Computed values

Q: What does r2SCAN+rVV10 give for BrSSm in No. 14 (remark: 4f levels left out)?
A: The calculated band gap is 2.92 eV.

Task: estimate the r2SCAN+U result for CsVI3 in P63/mmc.
Answer: ρ 4.62 g/cc and decomposition energy ΔEd (compound minus competing phases) -30 meV/atom

Q: What does DFT-PBE give for cubic perovskite CsCaF3 in Pm-3m (remark: without LO-TO splitting)?
A: The ω_max(Γ) is 325 cm-1.

Task: estimate the DFT-r2SCAN result for Ti2RuH2 in I4/mmm.
Answer: ρ 6.52 g/cc, decomposition energy ΔEd (compound minus competing phases) 66 meV/atom, cohesive energy per atom 4.66 eV atom⁻¹ and D(EF) 0.29 per eV per atom

Task: estimate the DFT-r2SCAN result for AuPd2Tl in No. 139.
Answer: ρ 14.76 g/cc, cohesive energy per atom 3.64 eV atom⁻¹ and D(EF) 0.266 per eV per atom

Task: estimate the G0W0@r2SCAN (with r2SCAN's spin-orbit coupling added) result for Al2Ba3N4 in No. 52.
Answer: calculated spin-orbit-corrected G0W0 minimum direct gap 2.89 eV and calculated energy difference between the lowest direct and fundamental quasiparticle gaps (G₀W₀ including spin–orbit coupling) 0.09 eV

Q: What does DFT-PBE give for YNiGe in Pnma?
A: The average volume per atom is 17.9 Å³/atom.

Q: What does DFT-PBE give for hexagonal B2Ti (-2.4% uniaxial strain along [1-100])?
A: The density of electronic states g(E) within roughly 0.2 eV on either side of the Fermi level is 0.122 states/eV per atom.

Task: estimate the MACE-MPA-0 (machine-learned potential) result for AlCu2Mo in No. 216 (remark: without LO-TO splitting).
Answer: ω_max(Γ) 312 cm-1

Task: estimate the DFT-r2SCAN result for CsCl-type RuTi.
Answer: density of electronic states g(E) within roughly 0.2 eV on either side of the Fermi level 0.234 states/eV per atom, mean Fermi speed 6.995 10⁵ m/s, unscreened plasma energy averaged over polarisation directions 4.707 eV and orientationally averaged ρλ figure of merit 16.60 10⁻¹⁶ Ω m²

Q: What does Boltzmann equation in PET-MAD, on a structure that the potential relaxed and DFT didn't give for ordered K0.75Na0.25Ge in No. 63 (temperature: 300)?
A: The ratio of coherences' conductivity κC to total lattice thermal conductivity at room temperature (Boltzmann equation, machine-learned force field) is 30 %, the Γ_4ph/Γ_total of heat-carrying modes (300 K, BTE, ML potential) is 13 % and the MFP below which phonons contribute 50% of κ_lat at room temperature (ML potential, BTE) is 5.3 nm.

Q: What does MACE-MPA-0+D3(BJ) (machine-learned potential) give for a two-dimensional structure of 3R-S2W in No. 160 (2 layers)?
A: The cleavage energy Ecl is 0.48 J/m².

Task: estimate the DFT-PBEsol result for In2O4PbZr2 in No. 164 (wavelength: 633, thickness: 10).
Answer: colour coordinate a* 7, b* 0.00, CIELAB chroma 7, solar absorptance of a flat surface 36 %, T_vis (daylight, 10 nm thick film) 60 % and bandwidth of hyperbolic dispersion 1.61 eV

Task: estimate the r2SCAN+rVV10 result for a neutral S vacancy (site 3 of 3) in Mo2S3Se in Pmn21 (24-atom cell).
Answer: calculated max. energy gap near EF 0.215 eV and calculated energy gap between occupied and unoccupied states 0.215 eV
In the lab, Mo2S3Se (alloy, P63/mmc) shows an optical gap of 1.79 eV (1 layer, photoluminescence).

Task: estimate the r2SCAN+rVV10 result for zinc-blende AsGa in No. 216 (at 4 GPa).
Answer: orientationally averaged effective hole mass (harmonic average) 0.145 m0
In the lab, AsGa (zincblende, F-43m) at ambient pressure shows a hole mass of 0.48 m_e (298 K).

Q: What does rev-vdW-DF2 give for F3Zr in No. 193?
A: The formation energy is -3.27 eV atom⁻¹.
Experimentally, F3Zr (phase not stated) has a formation enthalpy of -3.736 eV/atom.

Task: estimate the Boltzmann equation in PET-MAD, on a structure that the potential relaxed and DFT didn't result for CuLiO in No. 139 (temperature: 300).
Answer: ratio of coherences' conductivity κC to total lattice thermal conductivity at room temperature (Boltzmann equation, machine-learned force field) 3 %, Γ_4ph/Γ_total of heat-carrying modes (300 K, BTE, ML potential) 14 % and MFP below which phonons contribute 50% of κ_lat at room temperature (ML potential, BTE) 44.8 nm

Task: estimate the DFT-PBE result for RhSn2 in I4/mcm.
Answer: formation energy -0.38 eV atom⁻¹

Q: What does DFT-r2SCAN give for Al2O4Pb in No. 40?
A: The ρ is 5.42 g/cc, the decomposition energy ΔEd (compound minus competing phases) is 5 meV/atom and the cohesive energy per atom is 5.77 eV atom⁻¹.
In experiments on Al2O4Pb (P21), the density is 5640 kg/m³.

Q: What does rev-vdW-DF2 give for ZnGeO2 in Cmc21?
A: The calculated Eg^dir is 2.047 eV.

Task: estimate the r2SCAN+U result for Hg2NiWO6 in R3.
Answer: ρ 8.54 g/cc and decomposition energy ΔEd (compound minus competing phases) 227 meV/atom

Task: estimate the DFT-r2SCAN result for Li5RbSe3 in No. 164.
Answer: calculated minimum direct energy gap 1.07 eV

Q: What does r2SCAN+rVV10 give for Eu2IP in No. 166?
A: The ρ is 6.18 g/cc, the decomposition energy ΔEd (compound minus competing phases) is -66 meV/atom, the cohesive energy per atom is 4.12 eV atom⁻¹ and the D(EF) is 0.41 per eV per atom.

Q: What does DFT-r2SCAN give for AlO4ScZn in No. 160 (+1.5% biaxial strain in the (0001) plane)?
A: The calculated band gap is 3.92 eV.